{"compound": "Y4NBr3Cl2", "space_group": "C2/m, #12", "method": "DFT-HSE06", "computed band gap Eg [eV]": 0.00}
{"compound": "rubidium potassium sodium phosphide (RbK3Na2P2)", "space_group": "P3m1, #156", "method": "DFT (LDA)", "computed band gap Eg [eV]": 0.45}
{"compound": "SnP2S6", "space_group": "R3, #146", "system": "after r2SCAN+rVV10 structural relaxation", "method": "B3LYP", "remark": "it relaxed far from the starting structure", "computed band gap Eg [eV]": 2.44, "observed": "band gap = 2.3 eV (layered rhombohedral R3, single crystal, UV-Vis-NIR transmission)"}
{"compound": "magnesium hafnium oxide (MgHfO3)", "space_group": "R3c, #161", "method": "DFT-PBEsol", "computed band gap Eg [eV]": 5.12}
{"compound": "cesium copper fluoride (Cs2CuF6)", "space_group": "I4/mmm, #139", "method": "DFT-r2SCAN", "computed band gap Eg [eV]": 0.31}
{"compound": "Fe-Co compound Fe7Co", "space_group": "Fm-3m, #225", "method": "DFT-HSE06", "computed band gap Eg [eV]": 0.00}
{"compound": "Bi16Ti15RuO56", "space_group": "P-1", "method": "DFT-HSE06", "computed band gap Eg [eV]": 2.14}
{"compound": "thallium chromium sulfide (TlCrS2)", "space_group": "R3m, #160", "method": "DFT-HSE06", "computed band gap Eg [eV]": 0.40}
{"compound": "TlYV2O8", "space_group": "I-4m2", "method": "DFT-HSE06", "computed band gap Eg [eV]": 3.13}
{"compound": "cesium bismuth sulfide (CsBiS2)", "space_group": "R-3m, #166", "method": "DD-RSH-CAM", "computed band gap Eg [eV]": 2.05, "observed": "CsBiS2 (β, CsSbS2 type, P21/c): band gap = 1.43 eV"}
{"compound": "chalcopyrite CdGeP2", "space_group": "I-42d", "system": "-1.5% uniaxial strain along [001], other dimensions held", "method": "optB88-vdW", "computed band gap Eg [eV]": 0.56, "observed": "unstrained CdGeP2 (chalcopyrite, I-42d): band gap = 1.72 eV (298 K, direct)"}
{"compound": "Ba8SbP4", "space_group": "C2/m, #12", "method": "DFT-HSE06", "computed band gap Eg [eV]": 0.00}